Calculations on CoCuO4 (I4_1md) with HSE06 hybrid DFT yield a volume of 8.9 Å³ per atom.
With r2SCAN+rVV10, we obtain for Nb2NiSe5 (Cmcm) a volume of 22.1 Å³ per atom.
Calculations on Ca3Al2O6 (P21) with r2SCANh yield a volume of 13.6 Å³ per atom. Measurements on Ca3Al2O6 (Pm-3m) find a volume of 13.43 Å³/atom (diffraction).
Calculations on NbW2Pt2Al4 (C222) (at 2 GPa) with PET-OMAD-S (machine-learned potential) yield a volume of 15.2 Å³ per atom.